First-principles data

| Crystal | Symmetry | System | Functional | Remark | Result | measured |
|---|---|---|---|---|---|---|
| Au3TaSe4 | P-43m | - | r²SCAN+rVV10 | - | magnetization M 0.00 μB per atom | - |
| Ba2In7Si | P-4m2 | - | r2SCAN | - | reflectivity at 450 nm 63 %; reflectivity at 550 nm 58 %; reflectivity at 633 nm 59 %; reflectivity at 650 nm 59 % | - |
| orthorhombic neodymium gallium oxide | - | - | SCAN | - | compressional wave velocity vp 6.40 km s⁻¹; transverse sound velocity vt 3.45 km s⁻¹; Debye temperature (ΘD) 506 K | Debye temperature = 514.2 K (77 K, from elastic constants, ultrasonic elastic constants) |
| WMn2Pt | P4/mmm | - | MACE-MPA-0 (machine-learned potential) | - | max. Γ phonon freq. (computed cell) 247.0 cm^-1 | - |
| Al(111) grown on PrMg2(111) | - | - | r²SCAN+rVV10 | - | work of separation (WoS) 2.02 J/m2; minimum distance across the interface d_min 2.81 Å; work function of the film minus that of the substrate 0.883 eV | - |
| amorphous Si0.3333O0.6667 | - | substitutional Au impurity at the Si site, site-mean value, Fermi energy at the valence band edge, chemical potentials set by face-centered cubic gold and by elemental silicon | r2SCAN | the same calculation in HSE06 failed its lab check; a learned potential made the glass | ΔHf of the defect, charge state 0 11.74 eV; ΔHf of the defect, charge state -1 13.42 eV; ΔHf of the defect, charge state -2 18.20 eV | - |
| Hg2P3Cl | C2/c | at 600 K | r2SCAN | - | lattice contribution to the thermal conductivity parallel to a 0.81 W/m-K; κ_lat (b axis) 0.67 W/m-K; LTC along the c-axis 0.76 W/m-K | - |
| magnesium indate (MgIn2O4) | Imma | - | r2SCAN | - | 5s orbital population per In atom (occupied states) 0.6; band center ε_5s − E_VBM of occupied In states -4.45 eV; 5p orbital population per In atom (occupied states) 0.7; band center ε_5p − E_VBM of occupied In states -2.72 eV; 2p orbital population per O atom (occupied states) 5.1; band center ε_2p − E_VBM of occupied O states -1.79 eV | - |
| Nb5Mn4Ru | P4/mmm | +1% (001) biaxial strain | PBEsol | - | E(ε) − E(0) 3.700 meV atom⁻¹; average in-plane stress (tensile positive) 4.530 GPa | - |
| film of Pt(111) on MgO(001) | - | - | r²SCAN+rVV10 | this method failed a lab check: a work of adhesion's change between two substrates | interfacial cleavage energy 1.02 J/m2; work of adhesion (capped at twice the metal surface energy) 1.02 J/m2; equilibrium contact angle 121 deg | Pt on MgO: work of adhesion = 1.51 J/m² ((100) face, solid metal particles, ultrahigh vacuum, GISAXS particle shape) |
| Be2AlO2N | P63mc | - | r2SCAN | - | magnetization M 0.00 μB per atom | - |
| Sc2Rh4GaAl | P4/mmm | - | HSE06 | - | lowest Γ-point phonon frequency excluding acoustic modes (imaginary reported as negative) 141.9 cm^-1 | - |
| Sr12InGa6 | Im-3 | - | r2SCAN | - | Sr atomic magnetic moment μ(Sr) 0.05 μ_B; Ga atomic magnetic moment μ(Ga) 0.05 μ_B | - |
| Sr5MgIn4 | P4/mmm | - | r2SCAN | metallic, and in good metals electrons carry most of the heat | Pugh's ductility index (B/G) 1.58; speed of sound (longitudinal) 3.41 km s⁻¹; transverse speed of sound 2.00 km s⁻¹; mean sound speed 2.22 km s⁻¹; Debye temperature (ΘD) 203 K; theoretical minimum κL 0.39 W/m-K | - |
| MnSiAl | P42/mmc | - | HSE06 | doubtful | lowest Γ-point phonon frequency excluding acoustic modes (imaginary reported as negative) -94.41 cm^-1 | - |
| Ti3MoGa2 | Cmmm | - | r2SCAN | - | magnetization M 0.00 μB per atom | - |
| Rb3Pr3P4S16 | P-1 | S self-interstitial | r²SCAN+rVV10 with HSE06 band edges | - | number of unpaired spins in charge state +2 0.00; number of unpaired spins in charge state +1 1; number of unpaired spins in charge state 0 0.00; number of unpaired spins in charge state -2 0.00 | - |
| MoReSe4 | Cm | - | r2SCAN | - | DOS within ~0.2 eV of EF 0.449 states/eV per atom | - |
| CaTi(SO4)3 | R3c | - | r2SCAN | - | frequency of the highest phonon mode 1354 cm^-1; average phonon frequency 509 cm^-1; Debye temperature from the mean phonon frequency 977 K; max. phononic bandgap width 218 cm^-1; ZPE 94.7 meV atom⁻¹; constant-volume specific heat capacity at 298 K 0.722 J/g·K | - |
| CsPa2F11 | Ibam | - | r2SCAN | - | electric field gradient (EFG) Vzz at cesium nuclei -4.84 ×10²¹ V/m²; Cs quadrupolar asymmetry parameter ηQ 0.44; magnitude of CQ(Cs) 0.402 MHz; highest nuclear quadrupole resonance frequency of cesium 0.084 MHz; electric field gradient (EFG) Vzz at protactinium nuclei 29.4 ×10²¹ V/m²; Pa quadrupolar asymmetry parameter ηQ 0.49 | - |
| Y2PdSi3 | P6/mmm | - | r2SCAN | - | unscreened Drude plasma energy 3.44 eV; minimum unscreened plasma energy over polarizations 3.33 eV; lowest plasmon energy 15.43 eV; solar absorptance αs (opaque) 51 %; daylight transmission at 10 nm thickness 23 %; hyperbolic bandwidth 0.00 eV | - |
| Ga2BP3 | Cm | (010) face, film 5.4 angstroms in thickness | r²SCAN+SOC | doubtful: it includes the strain energy of another functional's geometry | surface energy per unit area 1.00 J/m2 | - |
| CaLa2Bi2 | P4/mbm | (110) face | r²SCAN+rVV10 | - | E_vac − EF 3.15 eV | - |
| BaAu2SnS4 | I222 | conduction electrons | HSE06 + spin-orbit coupling | - | thermopower S with 1e+18 carriers/cm³ at room temperature -377 μV/K; thermopower S with 1e+19 carriers/cm³ at room temperature -189 μV/K; thermopower S with 1e+20 carriers/cm³ at room temperature -56 μV/K; thermopower S with 1e+21 carriers/cm³ at room temperature -39 μV/K | - |